Formula; Symmetry; Method; Spin moment of Ni [μB]; experiment
L21 Ni₂HfAl; -; HSE06 hybrid DFT; 0.26; -
O'3-NaNiO₂; C2/m, #12; r2SCAN+rVV10; 0.83; ordered moment = 1 μB (monoclinic Jahn-Teller distorted layered structure, powder, for Ni, neutron diffraction)